{"formula": "rhombohedral BiNaO6Pb2(0001) surface", "sg": "R3", "xc": "DFT-r2SCAN", "surface energy [J m⁻²]": 0.54}
{"formula": "tetragonal CuAl2(110) deposited on cubic CaS(100)", "xc": "r²SCAN+rVV10 with HSE06 band edges", "remark": "this method failed a lab check: a barrier's change between two metals on one substrate", "Schottky barrier Φn [eV]": 0.839, "Schottky barrier Φp [eV]": 2.56}
{"formula": "RuCo2NiAl4", "sg": "C2", "case": "Cu substituting for Ni, 1 in 4", "xc": "DFT-PBEsol", "N(E) within ~0.4 eV of EF [states/eV per atom]": 0.408, "net spin magnetic moment per cell [μ_B]": 0.058, "maximum site-projected spin moment [μ_B]": 0.148}
{"formula": "monoclinic Na3Se4Si", "sg": "P2_1/c", "case": "interstitial hydrogen atom (H_i), under the most favorable growth conditions for the defect", "xc": "r²SCAN+rVV10 with HSE06 band edges", "formation energy ΔEf with the Fermi level at the center of the bandgap [eV]": 0.80}
{"formula": "monoclinic Ca7CuO12Pt2", "sg": "C2", "xc": "DFT-r2SCAN", "vibrational free energy at 50 K [meV atom⁻¹]": 59, "vibrational free energy at 100 K [meV atom⁻¹]": 57, "vibrational free energy at 200 K [meV atom⁻¹]": 47, "vibrational free energy at 298 K [meV atom⁻¹]": 30, "vibrational free energy at 600 K [meV atom⁻¹]": -62, "vibrational free energy at 1000 K [meV atom⁻¹]": -241}
{"formula": "Hf2Ta3Ir", "sg": "P63/mmc", "xc": "DFT-r2SCAN", "real part of the dielectric function at 633 nm": -1.3, "imaginary dielectric function ε2(633 nm)": 31}
{"formula": "BaSi4O9", "sg": "P321", "case": "N on O's site, site 6g at 0.11 0.79 0.33", "xc": "r²SCAN with HSE06 band edges", "remark": "further charges may be stable", "(0/2+) CTL above the VBM [eV]": 1.14, "(0/2+) CTL below the CBM [eV]": 5.31, "(1−/0) CTL above the VBM [eV]": 2.54, "(1−/0) CTL below the CBM [eV]": 3.91}
{"formula": "tetragonal ClF4NO", "sg": "I4cm", "case": "pressurized to 0.5 GPa", "xc": "AK13", "calculated band gap [eV]": 2.08}
{"formula": "FePt6Cu", "sg": "Fm-3m", "xc": "DFT-r2SCAN", "magnetic moment per atom [μB/atom]": 0.56, "experiment": "FePt6Cu (alloy, Pm-3m): saturation moment per atom 0.5125 μB (5 K, SQUID magnetization at 5 T)"}
{"formula": "Zr2Se0.5S0.5", "sg": "Pnnm", "case": "random alloy", "xc": "DFT-r2SCAN", "formation energy [eV atom⁻¹]": -1.15}
{"formula": "cubic O4Pd3Sr", "sg": "Pm-3n", "xc": "DFT-r2SCAN", "elastic tensor component C11 [GPa]": 274, "elastic tensor component C12 [GPa]": 123, "elastic tensor component C44 [GPa]": 68.2}
{"formula": "monoclinic B5CdO10Rb3", "sg": "P2_1/c", "xc": "DFT-r2SCAN", "bulk modulus B [GPa]": 31}
{"formula": "tetragonal Ga2HgMg5", "sg": "I4/mcm", "xc": "DFT-r2SCAN", "calculated band gap [eV]": 0.00}
{"formula": "Mn5Co6Al", "sg": "Cmmm", "xc": "DFT-r2SCAN", "electric field gradient (EFG) Vzz at aluminum nuclei [×10²¹ V/m²]": 0.06, "asymmetry parameter η of the Al EFG tensor": 0.55, "unsigned quadrupole coupling constant (QCC) of Al [MHz]": 0.209, "highest-frequency Al NQR line [MHz]": 0.060}
{"formula": "monoclinic BiLaNa2O4", "sg": "P2/m", "xc": "DFT-HSE06", "calculated band gap [eV]": 2.76}
{"formula": "tetragonal In(110) on hexagonal Sc5Si3(0001), fit 2", "xc": "r²SCAN+rVV10", "work of separation (WoS) [J m⁻²]": 2.15, "shortest film–substrate distance [Å]": 2.75, "CPD [eV]": 1.61}